First-principles data

Crystal	Symmetry	Theory	Shear modulus (isotropic average) [GPa]	E_iso [GPa]	Poisson's ratio of a randomly oriented polycrystal	C11 [GPa]	C12 [GPa]	C13 [GPa]	observed
h-holmium manganite	-	MS2	77.4	202	0.306	237	120	134	-
matlockite-type BaClF	P4/nmm	rev-vdW-DF2	20.8	54.3	0.306	75.9	26.7	36.9	C11 = 71.9 GPa (sound velocities), C12 = 28.2 GPa (sound velocities), C13 = 31.9 GPa (sound velocities)
C16 Zr2Ni	I4/mcm	r²SCAN	17.8	51.0	0.431	165	136	89.0	C11 = 154.77 GPa (single crystal, 293 K), C12 = 128.2 GPa (single crystal, 293 K), C13 = 85.7 GPa (single crystal, 293 K); Zr2Ni (I4/mcm): Young's modulus = 76.82 GPa (polycrystal, film, nanoindentation)
MgCu2-type ZrFe2	-	vdW-DF-cx	72.8	191	0.313	246	133	133	shear modulus = 75.6 GPa (C15 Laves, polycrystal, corrected for porosity, ultrasonic pulse-echo), Young's modulus = 186 GPa (polycrystal, sound velocities), Poisson's ratio = 0.26 (polycrystal, derived from the sound-velocity E and G of Okada et al.)
Ti2AlN	P6_3/mmc	HSE06+D3	153	363	0.188	397	82.8	107	shear modulus = 124 GPa (MAX phase, hexagonal), Young's modulus = 286 GPa (MAX phase, hexagonal), Poisson's ratio = 0.18 (MAX phase, hexagonal)
scheelite hafnium germanate	-	optB86b-vdW	97.7	257	0.313	421	174	139	-
2H-molybdenum(IV) selenide	P6_3/mmc	revTPSS	28.7	66.7	0.161	179	37.2	3.2	C11 = 191 GPa (single crystal, micro-Brillouin light scattering), C12 = 49 GPa (single crystal, micro-Brillouin light scattering)
pyrite-type platinum diantimonide	Pa-3	r²SCAN0	85.5	211	0.236	284	58.0	58.0	C11 = 260 GPa (pyrite, single crystal, 298 K, ultrasonic pulse-echo), C12 = 68 GPa (pyrite, single crystal, 298 K, ultrasonic pulse-echo)